Calculated properties

According to r2SCAN with HSE06 band edges, Pb on the Bi site (Pb_Bi) in hexagonal Bi₂Ge₃O₉ (P6₃/m, #176) (defect formation energy minimized over growth conditions) has a formation energy E_f of the defect with charge +1 for a Fermi level at the top of the valence band of 0.74 eV, a formation energy E_f of the defect with charge 0 for a Fermi level at the top of the valence band of 1.40 eV and a formation energy E_f of the defect with charge -1 for a Fermi level at the top of the valence band of 2.62 eV. According to HSE06 + SOC, the AlPSb (Sb content 18.75%)/InAlP (In content 56.25%) heterojunction grown on Al₀.₆₂₅Ga₀.₃₇₅As(001) has a VBM of AlP₀.₈₁₂₅Sb₀.₁₈₇₅ relative to In₀.₅₆₂₅Al₀.₄₃₇₅P of 0.288 eV, a computed band gap of AlP₀.₈₁₂₅Sb₀.₁₈₇₅ of 1.511 eV and a computed band gap of In₀.₅₆₂₅Al₀.₄₃₇₅P of 2.200 eV. At the PBEsol + SOC level, hexagonal Hf-Ni-Ga compound Hf₆NiGa₂ (P6̄2m, #189) shows a superconducting pairing gap of 0.53 meV, a relative spread of the superconducting gap of 77 %, a London magnetic penetration depth of 69 nm, a ξ of 76 nm, a Sommerfeld constant γ including the electron-phonon factor (1 + λ) of 34 mJ/(K² mol of formula units) and a sum of the spin-up and spin-down DOS at the Fermi energy of 0.90 per eV per atom. At the r2SCAN level, tetragonal Sc-Ti-Pt compound Sc₄TiPt₅ (P4/mmm, #123) shows a spectral reflectance R(λ) at 450 nm of 19 %, a spectral reflectance R(λ) at 550 nm of 51 %, a spectral reflectance R(λ) at 633 nm of 63 % and a spectral reflectance R(λ) at 650 nm of 64 %. According to r2SCAN, BaSrLaBiO6 (P-1) has a bulk modulus K of 116 GPa. According to r2SCAN, the 121Sb Mössbauer resonance in hexagonal calcium cobalt antimonide (CaCo₆Sb₄) (P6̄m2, #187) has an average Mössbauer isomer shift (IS) referenced to InSb of 1.97 mm/s. At the r2SCAN+rVV10 level, orthorhombic NbCuAgCsTe₄ (Ama2, #40) shows a computed minimum vertical gap between the valence and conduction bands of 1.21 eV. According to r2SCAN, the orthorhombic Ca-Pt-Al compound CaPtAl(201) surface (Pnma, #62) has a γ_surf of 1.08 J m⁻². At the r2SCAN level, tetragonal Sc₆C₂Sb₃ (I4/mmm, #139) shows a ħω_p of 1.78 eV, a root mean square (RMS) electron velocity on the Fermi surface of 2.62 ×10⁵ m/s, an electrical resistivity times electron MFP of 45.4 ×10⁻¹⁶ Ω m², a plasma frequency along the direction where it is lowest of 0.73 eV, a maximum Drude plasma frequency of 2.11 eV and a ρλ product along the best axis of 32.6 ×10⁻¹⁶ Ω m². According to r2SCAN with HSE06 band edges, a native O interstitial (Oᵢ) in orthorhombic barium gallium oxide (BaGa₄O₇) (Pmn2₁, #31) (remark: further charges may be stable) has an unpaired electron count at charge +1 of 1, an unpaired electron count at charge 0 of 0.00 and an unpaired electron count at charge -2 of 0.00. According to r2SCAN+rVV10, a film of FePd(101) on Tc(0001) has a work of separation (WoS) of 4.42 J m⁻², a shortest film–substrate distance of 2.64 Å and a contact potential difference Φ(FePd) − Φ(Tc) of -0.159 eV. According to r2SCAN, Cu2AuF6 (C2/c) has a net spin moment of 0.00 Bohr magnetons per atom. At the PBEsol+DMFT level, V3Ru2 (P4/mmm) shows a largest long-lived d-shell local moment in the paramagnetic state of 0.377 μB, a largest instantaneous d-shell moment m_inst of 1.866 μB and a quasiparticle mass renormalization of 1.311. At the rev-vdW-DF2 level, trigonal Cd₃Se₂Te (P3̄m1, #164) shows an elastic Debye temperature θ_D of 218.4 K. At the HSE06 level, Rb2TiCl4Br2 (I4/mmm) (+2.4% biaxial strain in the (001) plane, other dimensions held) shows a computed E_g^dir of 3.157 eV. At the HSE06 level, rhombohedral magnesium beryllium carbide (MgBeC) (R3m, #160) shows a computed minimum vertical gap between the valence and conduction bands of 1.46 eV. According to r2SCAN+rVV10, tetragonal Cd₄AsTe₂I (I4̄2m, #121) has a conduction-band effective mass of 0.11 m_e. According to r2SCAN with HSE06 band edges, a Ge vacancy (V_Ge) in orthorhombic Ge₂ON₂ (Cmc2₁, #36) (Δμ from equilibrium with the host's decomposition products) (remark: further charges may be stable) has a formation energy E_f of the defect with charge +2 for a Fermi level at the top of the valence band of 4.10 eV, a formation energy E_f of the defect with charge +1 for a Fermi level at the top of the valence band of 5.28 eV, a formation energy E_f of the defect with charge 0 for a Fermi level at the top of the valence band of 6.80 eV, a formation energy E_f of the defect with charge -1 for a Fermi level at the top of the valence band of 10.18 eV, a formation energy E_f of the defect with charge -2 for a Fermi level at the top of the valence band of 13.44 eV and a formation energy E_f of the defect with charge -3 for a Fermi level at the top of the valence band of 17.61 eV. According to r2SCAN, cubic hafnium rhodium boride (Hf₂Rh₆B) (Fm3̄m, #225) has a computed energy band gap of 0.00 eV. At the r2SCAN with HSE06 band edges level, a Ge vacancy (V_Ge) in orthorhombic ordered Sn₀.₅Ge₀.₅O₂ (Cmmm, #65) shows a (3-/4-) level relative to the valence band maximum of 2.52 eV and a (3-/4-) level's depth below the conduction band minimum of 0.45 eV. According to r2SCAN, rhombohedral Cr-Al compound CrAl₅ (R3̄c, #167) has a bulk modulus K of 82 GPa. At the HSE06 level, rhombohedral lithium beryllium antimonide (LiBeSb) (R3m, #160) shows a computed minimum vertical gap between the valence and conduction bands of 2.00 eV and a computed E_g^SOC of 1.28 eV. According to rigid-ion Morse (force field), monoclinic ZrSrSi₂O₇ (C2, #5) (remark: without LO-TO splitting) has a top zone-centre optical mode of 956 cm⁻¹. According to HSE06, CeRu4As12 (Im-3) has a computed energy band gap of 0.00 eV. As measured, it has an optical gap of 0.1 eV (filled skutterudite, optical). According to r2SCAN and r2SCAN+rVV10, monoclinic lithium gallium bromide (LiGaBr₃) (P2₁/m, #11) has a static relative permittivity of 8.6. According to HSE06, Si vacancy in K-phase YSiO2N (C2/c) (site 8f at 0.22 0.46 0.12) (remark: By its imaginary polar vibration the perfect crystal would distort at 0 K, and these numbers are for the undistorted form) has a (2+/1+) level relative to the valence band maximum of 2.11 eV, a (2+/1+) level's depth below the conduction band minimum of 3.66 eV, a (1-/2-) level relative to the valence band maximum of 2.87 eV, a (1-/2-) level's depth below the conduction band minimum of 2.90 eV, a (2-/4-) level relative to the valence band maximum of 3.31 eV and a (2-/4-) level's depth below the conduction band minimum of 2.46 eV. At the LDA level, β-TeO₃ (at a pressure of 6 GPa) shows a cell volume per atom of 10.5 Å^3/atom. When TeO3 (R-3c) at ambient pressure is measured, the volume is 11.27 Å³/atom (diffraction). At the r2SCAN level, monoclinic Sr-Pt-Ga compound Sr₄Pt₂Ga₃ (C2/m, #12) (remark: metallic, and in good metals electrons carry most of the heat) shows a bulk-to-shear modulus ratio of 2.06, a longitudinal wave velocity of 3.25 km/s, a transverse sound velocity of 1.77 km/s, a v_m of 1.97 km/s, a θ_D of 195 K and a κ_L,min of 0.42 W m⁻¹ K⁻¹. At the r2SCAN+U level, CoAlF6 (P-1) shows a single-crystal elastic constant C24 of 35.9 GPa, a single-crystal elastic constant C25 of -2.2 GPa, a single-crystal elastic constant C26 of -8.8 GPa, a single-crystal elastic constant C34 of -2.3 GPa, a single-crystal elastic constant C35 of 2.4 GPa and a single-crystal elastic constant C36 of -3.6 GPa. At the r2SCAN level, tetragonal LuCsSi₄Te₁₀ (I4̄, #82) shows a formation energy per atom of -0.41 eV/atom. According to optPBE-vdW, triclinic ordered IrSn₀.₅Ge₀.₅Se₄ (P1̄, #2) has a formation energy per atom of -0.27 eV/atom. According to HISS, the (11-20) surface of YNi4ZnSn2 (R-3m) (6.3 Å film) (remark: doubtful) has an average DOS within approximately ±0.2 eV of the Fermi level of 0.399 states/eV per atom.